Compound	Space group	Functional	Result
X2-yttrium orthosilicate	C2/c	PBEsol ΔSCF, scaled to measurement	estimated position of the lowest-energy 4f–5d absorption of trivalent cerium 3.43 eV
Au1 Sb1 Te1	P3m1	r²SCAN+rVV10	formation enthalpy -0.08 eV per atom
Ir2 Ni1 Rh9	P4/mmm	DFT-r2SCAN	unsigned on-site spin magnetic moment (Ni, w/ SOC) 0.87 Bohr magnetons
Nb2 Se1	C2/m	DFT-r2SCAN	ρλ along the worst axis 31.1 ×10⁻¹⁶ Ω m²
Rh1 Te1 Y1	F-43m	DFT-r2SCAN	Pugh ratio (K/G) 2.16; longitudinal sound velocity vL 4.71 km/s; shear-wave speed cs 2.52 km/s; average speed of sound 2.81 km/s; Debye temp. 295 K; lower limit of lattice thermal conductivity 0.67 W m⁻¹ K⁻¹
Sr3Au4In2	C2/m	DFT-r2SCAN	C46 -4.8 GPa
O6 Ti1 Zr2	P42/mnm	DFT-r2SCAN	frequency-pressure slope of the highest phonon mode 5.5 cm-1/GPa; Grüneisen constant of the highest-frequency vibration 1.50; lowest mode Grüneisen constant from 50 cm-1 upwards -7.5; bulk modulus of elasticity 216 GPa
Ni1 Rh1 Zn2	Fm-3m	vdW-DF3-opt2	DOS within ~0.2 eV of EF 0.345 states/eV per atom; average electron speed at the Fermi level 5.476 10⁵ m/s